First-principles data

- body-centered cubic Nb, uniaxial strain ∥ [110]: -3%: EAM (force field) volume 18.0 Å³ per atom [experiment: unstrained Nb (Im-3m): volume = 18.56 Å³/atom (diffraction)]
- Li$_2$ZnO$_2$ (P$\bar{3}$m1, trigonal): r2SCAN volume 8.6 Å³ per atom
- RbNaCoO3 (P21/m): r²SCAN+U volume 16.5 Å³ per atom
- wurtzite GaN (P63mc): PET-OMAD-S (machine-learned potential) volume 11.4 Å³ per atom [experiment: volume = 11.52 Å³/atom (diffraction)]
- Rb$_2$Ag$_2$SnTe$_4$ (Fmm2, orthorhombic): HSE06 volume 35.1 Å³ per atom
- HoHg2 (P6/mmm): PBE volume 24.1 Å³ per atom [experiment: volume = 23.07 Å³/atom (diffraction)]
- Mn$_2$FeSi (P4/nmm, tetragonal): r2SCAN volume 11.9 Å³ per atom
- Re$_2$BeSi (Fm$\bar{3}$m, cubic): r2SCAN volume 12.2 Å³ per atom
- CsAg$_3$S$_2$ (C2/m, monoclinic): r²SCAN+rVV10 volume 23.7 Å³ per atom [experiment: volume = 24.09 Å³/atom (diffraction)]
- TiMo$_3$ (Cmmm, orthorhombic): PET-OMAD-S (machine-learned potential) volume 15.3 Å³ per atom
- Rb$_2$Pt$_3$Se$_4$ (Fmmm, orthorhombic): PBE volume 29.2 Å³ per atom
- SrNiPdAs$_2$ (I4/mmm, tetragonal): r²SCAN+rVV10 volume 18.1 Å³ per atom
- KAuTe2 (P4/mbm): r²SCAN+rVV10 volume 32.7 Å³ per atom
- MgCdSe$_2$ (R3m, rhombohedral): PBE volume 28.2 Å³ per atom
- Pb$_2$ZrSnO$_6$ (Amm2, orthorhombic): PBE volume 14.6 Å³ per atom
- TiSi$_2$C$_3$ (P3m1, trigonal), +1.5% (0001) biaxial strain: PET-OMat-S (machine-learned potential) volume 11.7 Å³ per atom
- Mo$_2$NbCN$_2$ (P3m1, trigonal): optB86b-vdW volume 10.5 Å³ per atom
- EuNi$_2$Sb$_2$ (I4/mmm, tetragonal): PBE volume 20.9 Å³ per atom
- Rb$_2$GeSe$_3$ (C2/m, monoclinic): PBE volume 36.8 Å³ per atom [experiment: volume = 33.99 Å³/atom (diffraction)]
- AgAl$_3$ (I4/mmm, tetragonal): PET-OMAD-S (machine-learned potential) volume 16.4 Å³ per atom
- NaLa$_2$Ir (Fm$\bar{3}$m, cubic): r2SCAN volume 25.6 Å³ per atom
- Ge(SeO$_3$)$_2$ (P2$_1$/c, monoclinic): r2SCAN volume 14.2 Å³ per atom
- W$_4$MoCAs$_4$ (P3m1, trigonal): r2SCAN volume 14.9 Å³ per atom
- KLiMn$_2$O$_4$ (Pmn2$_1$, orthorhombic): r²SCAN+U+rVV10 volume 11.1 Å³ per atom